Computed values

NiAs-type palladium monotelluride, -2.4% uniaxial strain parallel to [0001] / DFT (PBEsol) / room-temperature resistivity 20.2 μΩ-cm; vs experiment: unstrained PdTe (NiAs-type hexagonal, P63/mmc): resistivity 61.7 μΩ cm (single crystal, 300 K, four-probe resistivity)
niobium vanadium selenide (NbVSe4) (P-6m2), j: 0.3, double counting: fixed, kelvin: 600 / PBEsol+DMFT at 600 K with J = 0.3 eV and a fixed double counting / smaller of the magnetic-ion shares of the valence and conduction band edge states in DMFT, taken as 0 when no gap exists or a wide band sets it 0.0 %